First-principles data

AK13 gives magnesium hexafluorostannate in C2/m (remark: doubtful) a harmonic average of the effective mass of holes over crystal directions of 4.071 m_e.
r2SCAN+U gives the calcium vanadium oxide Ca2VO4 in I-42d an E_above_hull of 56 meV atom⁻¹ and a theoretical density of 3.11 g cm⁻³.
r²SCAN gives the cadmium zinc telluride CdZn6Te7 in R3m a minimum optical phonon frequency ω_min at the Γ point (imaginary modes negative) of 21.66 cm-1, an orientation-averaged phonon thermal conductivity at room temperature of 7.563 W/m-K, a κph(300 K) perpendicular to the c axis of 8.390 W/m-K, a lattice thermal conductivity κL along c at room temperature of 5.909 W/m-K and a mean phonon thermal conductivity κph at room temperature, excluding phonon-isotope scattering of 7.801 W/m-K.
r2SCAN+rVV10 gives the molybdenum aluminum germanide MoAlGe in P3_212 (partner: Zn(0001)) a work of adhesion to Zn(0001) (r2SCAN+rVV10) of 2.80 J/m^2.
r²SCAN gives the (01-12) facet of samarium molybdenum sulfide SmMo6S8 in R-3 (top layer half a plane of S, then Mo) an azimuthally averaged tensile surface stress of 0.9 N/m.
PBEsol+DMFT predicts that NbInSn intermetallic in Cmcm has a largest persistent d-electron local moment in the paramagnet of 0.145 μB, a largest instantaneous d-electron local moment of 1.773 μB and an effective mass enhancement of 1.134.
HSE06 predicts that CsCl-type rubidium hydride has a calculated bandgap energy of 3.32 eV. When RbH (Fm-3m) is measured, the band gap is 4.91 eV (powder, optical transmission).
PET-OMat-S (machine-learned potential) predicts that hexagonal close-packed lutetium (+3% biaxial strain parallel to (11-20), zero out-of-plane strain) (remark: without LO-TO splitting) has an ω_max(Γ) of 103 cm-1.
r2SCAN+rVV10 shifted to the HSE06 gap predicts that Cs2NaBi intermetallic in Cmcm has a calculated absorption onset energy minus bandgap of 0.19 eV, a threshold energy for direct absorption of 10 per micrometer of 1.71 eV, an α_dir(589 nm) of 46 per μm and a photovoltaic efficiency limit of a 0.5 μm film from direct optical transitions of 18.7 %.
r2SCAN+U predicts that the cesium potassium molybdenum fluoride CsKMoF6 in P-31c has a F 2p PDOS per atom integrated over occupied states of 5.6 and a F 2p-band center vs. VBM (occupied states) of -4.04 eV.
r²SCAN predicts that GeSb3 in R-3m has a density of states within about 0.2 eV of the Fermi energy of 0.318 states/eV per atom.
r2SCAN+D3(BJ) gives VNO2F6 in C2/m a theoretical density of 2.879 g cm⁻³, an average nearest-neighbour interatomic distance of 1.589 Å and a cell angle beta (conventional cell) of 90.69 degrees.
r²SCAN predicts that the erbium nickel silicide ErNiSi in Pnma has a modulus of rigidity of 71 GPa and an elastic modulus of 179 GPa.
r2SCAN+rVV10 gives Ba2Ca2BiSbO in I4mm a stiffness matrix element C11 of 83.8 GPa, a stiffness matrix element C12 of 34.2 GPa, a stiffness matrix element C13 of 20.7 GPa, a stiffness matrix element C33 of 76.9 GPa, a stiffness matrix element C44 of 20.6 GPa and a stiffness matrix element C66 of 54.7 GPa.
r2SCAN+rVV10 predicts that the barium zirconium sulfide Ba6ZrS8 in Fm-3m has a heat of formation of -2.31 eV/atom.
HSE06 gives K3ScSi2O7 in P63/mmc a calculated smallest direct gap of 5.25 eV and a calculated fundamental gap including spin–orbit effects of 5.25 eV.